Lr has a first ionization energy of 4.96 eV. The measured first ionization energy of xenon is 12.13 eV. The first ionization energy of the argon atom is 15.76 eV. What is the first ionization energy of Bk? It is 6.20 eV. The element sodium has a first ionization energy of 5.14 eV. Calcium has a first ionization energy of 6.11 eV.